compound & symmetry & case & functional & remark & volume [Å³ per atom] & experiment \\
\hline
Ag1 Si3 Sr2 & No. 70 & - & r²SCAN & - & 24 & - \\
Ti4Co7Ni & P2/m & at 20 GPa & GGA-PBEsol & - & 11 & - \\
Ba2 In1 Se5 Y1 & No. 36 & - & r2SCAN+rVV10 & - & 30 & volume = 29.37 Å³/atom (153 K, diffraction) \\
NbAuAl & P63/mmc & - & r²SCAN & - & 17 & - \\
Cd1 O12 Pb2 W2 Zn3 & No. 142 & - & r2SCAN+U & - & 13 & - \\
Hf1 Pt1 Te4 & No. 12 & - & rev-vdW-DF2 & - & 29 & - \\
Cu1 F8 K3 Li2 & No. 164 & - & r²SCAN & - & 14 & - \\
Tl2CoNp3O12 & C2/m & - & r²SCAN & - & 16 & - \\
Ni1 O6 Ta2 & No. 136 & - & HSE06+D3 & D3 may have made this false & 11 & volume = 11.33 Å³/atom (diffraction) \\
Al1 Nb1 Ni4 & No. 12 & - & r²SCAN & - & 12 & - \\
Al1 C2 Ti1 V2 & No. 194 & - & MS1 & - & 11 & - \\
Ga2 Ni3 Y1 & No. 189 & - & r²SCAN & - & 15 & Ga2 Ni3 Y1 (P6/mmm): volume = 14.99 Å³/atom (diffraction) \\
HgHfPd & P4/nmm & - & HSE & - & 19 & - \\
half-Heusler TaRuSb & - & - & LDA & - & 19 & - \\
Cs2 Pb2 S2 Se2 Sr1 & No. 12 & - & PET-MAD-S 1.6+D3(BJ) (machine-learned potential) & - & 34 & - \\
LaPtIn4Ga2 & P4/mmm & - & GGA-PBEsol & - & 22 & - \\
Au1 Ni1 Rh1 Sc1 & No. 47 & - & r²SCAN & - & 15 & - \\
Cd5MnCl12 & C2/m & - & r2SCAN+U+rVV10 & - & 24 & - \\
Ba4 Ga1 Pd3 & No. 25 & - & r²SCAN & - & 32 & - \\
NaCeAu2P2 & P-3m1 & - & r²SCAN & - & 21 & - \\
Na1 O7 Sc1 V2 & No. 5 & - & r²SCAN & - & 14 & - \\
In1 La3 Y2 & No. 2 & - & r²SCAN & - & 33 & - \\
C10H8O2 & P21 & - & r2SCAN+rVV10 & - & 9 & volume = 9.70 Å³/atom (200 K, diffraction) \\
zinc-blende AlAs & F-43m & +0.75% biaxial strain in the (110) plane & TM & - & 23 & unstrained AlAs (F-43m): volume = 22.67 Å³/atom (diffraction) \\
Ir1 Sb1 Ti6 & No. 200 & - & optB88-vdW & - & 17 & - \\
Cl6 Cu2 Y1 & No. 2 & - & r2SCAN+U+rVV10 & - & 24 & - \\
Cd1 I6 Sn2 & No. 12 & - & r2SCAN+D3(BJ) & - & 40 & - \\
Ru1 Sn8 & No. 189 & - & vdW-DF2 & - & 31 & - \\
Ag3 F1 O4 S1 & No. 215 & - & LDA & - & 13 & - \\
Pr23 Ru7 Tl4 & No. 186 & - & r²SCAN & - & 29 & - \\
Al4 Ca2 Pd3 Pt3 & No. 65 & - & GGA-PBEsol & - & 17 & - \\
Al4 Ir1 Ni1 Ru2 & No. 166 & - & r²SCAN & - & 13 & - \\